DFT results

SrFeCoSi2 (I-4m2)
functional: MS-B86bl
density of states within about 0.2 eV of the Fermi level: 0.582 states/eV per atom

tetragonal TaNbNi14 (#123)
functional: DFT (r2SCAN)
states at the Fermi level per eV per atom of its element (Ta 5d): 0.21
states at the Fermi level per eV per atom of its element (Nb 4d): 0.29
states at the Fermi level per eV per atom of its element (Ni 3d): 0.77

aluminum nitride, complex of Al-site B and Al-site Si (BAl–SiAl)
functional: PBE0
binding energy (positive if they attract) (B_Al(+1) + Si_Al(+1) → B_Al–Si_Al(+2)): -0.38 eV
binding energy (positive if they attract) (B_Al(0) + Si_Al(+1) → B_Al–Si_Al(+1)): 0.01 eV
binding energy (positive if they attract) (B_Al(0) + Si_Al(-1) → B_Al–Si_Al(-1)): 0.98 eV

amorphous SiO2/largely crystalline HfO2 with an oxide layer of 75% B and 25% Lu
functional: r²SCAN with HSE06's opening
remark: a learned potential made the glass
theoretical slab gap: 4.884 eV

B20 ruthenium monosilicide, evaluated at temperature T = 600 K
functional: DFT (r2SCAN)
lattice thermal conductivity: 7.6 W/(m K)
isotopically pure lattice thermal conductivity: 7.7 W/(m K)
lattice thermal conductivity in 100 nm grains: 5.4 W/(m K)
lattice thermal diffusivity: 2.5 mm²/s
isochoric heat capacity: 3.06 MJ/(m³ K)
heat capacity weighted anharmonic linewidth percent of frequency: 1.5

SnP4O12 (C2/c)
functional: hybrid DFT (HSE06)
theoretical least direct gap: 5.75 eV
theoretical band gap with spin-orbit coupling: 5.75 eV
theoretical least direct gap with spin-orbit coupling: 5.75 eV

orthorhombic BaNiGe (#62)
functional: phonons alone in r²SCAN, at 300 K
mean free path of electrons at 300 K in r2SCAN, with any correction for spin-orbit coupling: 3.7 nm
phonon-limited resistivity at 300 K: 128.08 μΩ cm

CsPbBr3(010) [Pnma]/CdP2(100) [Pna2_1] junction
functional: r²SCAN+rVV10
work of separation: 0.504 J/m²
shortest distance across: 2.75 Å
interface dipole: 0.328 eV

Nb2PtCu (I4/mmm)
functional: WC
theoretical band gap: 0.00 eV

YCu (Pm-3m)
functional: revPBE+D3
lattice constant a: 3.409 Å
expt.: a = 3.476 Å

orthorhombic PdSiS (#29)
functional: GW (G₀W₀@r²SCAN)
theoretical smallest direct gap: 1.492 eV

tetragonal ScPt8 (#139)
functional: SevenNet-0 (machine-learned potential)
shear modulus (Hill average): 38.86 GPa
Young's modulus (Hill average): 109.7 GPa
elastic constant C11: 264.1 GPa
elastic constant C12: 169.1 GPa
elastic constant C13: 186.9 GPa
elastic constant C33: 245.7 GPa

hexagonal dihafnium sulfide (#194)
functional: DFT (r2SCAN)
mean linear thermal expansion (1000 K): 7.3 ppm/K
mean linear thermal expansion (1300 K): 7.4 ppm/K

orthorhombic BaCrF5 (#19), evaluated at temperature T = 600 K
functional: r²SCAN+U
lattice thermal conductivity within one 100 nm grain (a): 0.85 W/(m K)
lattice thermal conductivity within one 100 nm grain (b): 0.81 W/(m K)
lattice thermal conductivity within one 100 nm grain (c): 0.93 W/(m K)

rhombohedral ZnGa2GeO6 (#146)
functional: DFT (r2SCAN)
mean electron mass: 0.25 m_e

CsY(CO3)2 (C2/c)
functional: r²SCAN shifted to the HSE06 gap
refractive index at 589 nm (at 19° from c): 1.63
refractive index at 589 nm (along b): 1.69
refractive index at 589 nm (at 40° from a): 1.73

CuInxGa1−xSe2 (x = 0.25) (#122), statistically disordered mixed crystal
functional: DFT (r2SCAN)
volume: 22.5 Å³/atom

Mg2NbN3 (C2/c), at 600 K
functional: DFT (r2SCAN)
cubic forces at classical thermal displacements percent of harmonic: 18
four phonon percent of heat carrying phonons scattering: 8
tunnelling percent of conductivity: 8

trigonal SrTlO6Cl (#149)
functional: DD-r²SCANH
theoretical smallest direct gap: 3.628 eV

tetragonal MgRh2Bi (#123)
functional: DFT (r2SCAN)
states at the Fermi level: 0.32 per eV per atom

trigonal AcPaNi2Si2 (#164)
functional: DFT (r2SCAN)
field gradient Vzz (Si): 0.84 ×10²¹ V/m²
field gradient's asymmetry (Si): 0.00

MgLa2Y (P4mm)
functional: TPSS
density of states within about 0.2 eV of the Fermi level: 1.313 states/eV per atom
mean Fermi velocity: 2.691 10⁵ m/s

tetragonal MgHgCd2S4 (#121), antisite Hg on the Cd sublattice (HgCd)
functional: DD-RSH-CAM
transition level above valence band (+2/0): 0.35 eV
transition level below conduction band (+2/0): 2.45 eV

orthorhombic WPtGe (#62), constrained to the TiPtGe lattice
functional: hybrid DFT (HSE06)
theoretical band gap: 0.00 eV